Ba3Hf2O7 in I4/mmm (at T = 300 K) was studied in r²SCAN, where its lattice thermal conductivity within one 100 nm grain (a) equals 3.9 W/(m K), its lattice thermal conductivity within one 100 nm grain (b) equals 3.9 W/(m K) and its lattice thermal conductivity within one 100 nm grain (c) equals 1.8 W/(m K).
Within r2SCAN+rVV10, C12H10Br2CdN4S2 in C2/c is found to have a bulk over shear modulus of 2.71, a longitudinal sound speed of 3.65 km/s, a transverse sound speed of 1.82 km/s, a mean sound speed of 2.04 km/s, a Debye temperature of 263 K and a minimum lattice thermal conductivity of 0.76 W/(m K).
Mg2CdZnO4 in P-4m2 was studied in SevenNet-0 (machine-learned potential), where its formation energy equals -1.94 eV/atom.
Within r2SCAN+rVV10, TaWTe4 in Cm is found to have a calculated band gap of 0.00 eV.
Sm3OsO7(001) surface in Cmcm (Sm2O3-terminated, with 2 O beneath, from the bulk band edges) was studied in r²SCAN (remark: 4f levels left out), where its surface ionization energy equals 3.72 eV.
Within r2SCAN with HSE06 band edges, a vacant Se site in BiCuOSe in P4/nmm (in the growth limit that most favours this defect) (remark: further charges may be stable) is found to have a formation energy with Fermi level in mid gap of 1.71 eV.
Within r²SCAN, NiCo2MnTe6 in R3 is found to have a nearest neighbours (Co–Te) of 2.58 Å, a nearest neighbours (Ni–Te) of 2.58 Å and a nearest neighbours (Mn–Te) of 2.72 Å.
Within r²SCAN, MgPd3Ag in C2/c is found to have a volume of 15.6 Å³/atom.
In experiments on WS2 (R3m) at ambient pressure, the volume is 17.74 Å³/atom (diffraction). Within GFN1-xTB (tight binding), rhombohedral WS2 (at p = 1 GPa) (remark: doubtful: it relaxed to a cell whose proportions differ from the given one's by over 8%) is found to have a volume of 16.7 Å³/atom.
Au3NbTe4 in P-43m (at T = 300 K) was studied in r2SCAN+rVV10, where its median free path (heat carriers) equals 160 nm, its median speed (heat carriers) equals 1.3 km/s and its median lifetime (heat carriers) equals 93 ps.
MnTeO3 in Pnma was studied in r2SCAN+U, where its net magnetic moment equals 0.00 μB/atom.
Within r2SCAN+rVV10, In2Te3 in P-3m1 is found to have a nearest neighbours (In–Te) of 2.87 Å.
Within r2SCAN+rVV10 with HSE06 band edges, a film of Cu(111) [Fm-3m] on SnS(100) [Pnma] (remark: this method failed a lab check: a barrier's change between two metals on one substrate) is found to have a hole barrier of 0.858 eV.
Within r²SCAN, Sr2EuCu2GaO7 in Ima2 is found to have a site moments (Eu) of 6.05 μB.
Within PBEsol+DMFT, GdNiGa4Ge2 in R-3m is found to have a largest lasting moment of a d shell in the paramagnet of 0.000 μB, a largest instantaneous moment of a d shell of 0.968 μB and a mass enhancement of the quasiparticles of 1.031.
Cs3TaSe3Te in Cmc2_1 was studied in PET-OMat-S (machine-learned potential), where its shear modulus (Hill average) equals 4.64 GPa, its Young's modulus (Hill average) equals 12.17 GPa, its Poisson's ratio (Hill average) equals 0.311, its longitudinal speed of sound in a polycrystal equals 1.969 km/s, its transverse speed of sound in a polycrystal equals 1.030 km/s and its elastic Debye temperature equals 96.60 K.
AgAl on amorphous ZrO2 was studied in r2SCAN with HSE06 band edges (remark: a learned potential made the glass; doubtful), where its hole barrier equals 4.211 eV.
Ba3Fe2O8 in C2/m was studied in r2SCAN+U, where its energy above hull equals 106 meV/atom and its density equals 5.33 g/cm³.
Rb2GaTiCl6 in C2/m was studied in r2SCAN+U+rVV10, where its electron density of states mass equals 12 m_e, its effective density of conduction states at 300 K equals 1e+21 per cm³, its distance to the next conduction band of its spin equals 0.01 eV, its hole mass equals 23 m_e, its hole density of states mass equals 12 m_e and its effective density of valence states at 300 K equals 1.1e+21 per cm³.
Ti2Br3Cl3 in Pm was studied in r2SCAN+U+rVV10, where its electrons per atom (filled shells, Ti 3d) equals 2.5, its band centre from the valence band top (filled shells, Ti 3d) equals -2.59 eV, its electrons per atom (filled shells, Br 4p) equals 5.3, its band centre from the valence band top (filled shells, Br 4p) equals -2.63 eV, its electrons per atom (filled shells, Cl 3p) equals 5.4 and its band centre from the valence band top (filled shells, Cl 3p) equals -3.43 eV.
Within PBEsol, Th2PO2(0001) surface in P-3m1 is found to have a surface energy of 0.98 J/m2.
Within r²SCAN, VNiPt2 in I4/mmm is found to have a permittivity at 633 nm (ε1) of 6.5 and a permittivity at 633 nm (ε2) of 40.
NbAs(001) [I4_1md] on a BN(110) [F-43m] substrate was studied in r2SCAN+rVV10, where its shortest distance across equals 2.12 Å.
Within r2SCAN+rVV10, Mg2CdSe3 in Cc is found to have a volume of 26.8 Å³/atom.
amorphous La60Al33Sc7 oxynitride with 43% N was studied in r2SCAN with HSE06's shift (remark: a learned potential made the glass), where its calculated Tauc gap equals 3.122 eV and its refractive index at 633 nm equals 2.264.
Within r²SCAN, Ba3Pt3Zn in C2/m is found to have a formation energy of -0.78 eV/atom.
Mg2In3Ga in Pmm2 was studied in r²SCAN, where its reflectance (450 nm) equals 81 %, its reflectance (550 nm) equals 84 %, its reflectance (633 nm) equals 87 % and its reflectance (650 nm) equals 87 %.
Within r²SCAN, Sr6ZnIn in I4/mmm is found to have a cohesive energy of 2.02 eV/atom and a density of 3.36 g/cm³.
Within r²SCAN, Ga3Al2P2Bi3 in R3m (remark: metallic, and in good metals electrons carry most of the heat; the lattice part leaves out scattering by electrons, so may be too high) is found to have a lowest optical phonon at the zone centre (negative if imaginary) of 27.25 cm⁻¹, a mean lattice thermal conductivity at 300 K of 8.325 W/(m K), a lattice thermal conductivity across the c axis at 300 K of 10.12 W/(m K) and a mean lattice thermal conductivity at 300 K with a single isotope of each element of 8.363 W/(m K).
Cs2PdSeS in Imm2 was studied in r2SCAN+rVV10, where its hole mass (along c) equals 1.0 m_e, its hole mass (along a) equals 1.1 m_e and its hole mass (along b) equals 1.9 m_e.
Within r²SCAN, HfRh2Si2 in I4/mmm is found to have an electrons per atom (filled shells, Hf 5d) of 2.9, a band centre from the Fermi level (filled shells, Hf 5d) of -2.91 eV, an electrons per atom (filled shells, Rh 4d) of 8.4, a band centre from the Fermi level (filled shells, Rh 4d) of -3.69 eV, an electrons per atom (filled shells, Si 3p) of 2.9 and a band centre from the Fermi level (filled shells, Si 3p) of -4.61 eV.
Within HSE06, Ti2Ir3Al in P4/mmm is found to have an elastic constant C33 of 417.5 GPa, an elastic constant C44 of 113.3 GPa, a Poisson's ratio (Hill average) of 0.288, a longitudinal speed of sound in a polycrystal of 5.585 km/s, a transverse speed of sound in a polycrystal of 3.046 km/s and an elastic Debye temperature of 416.8 K.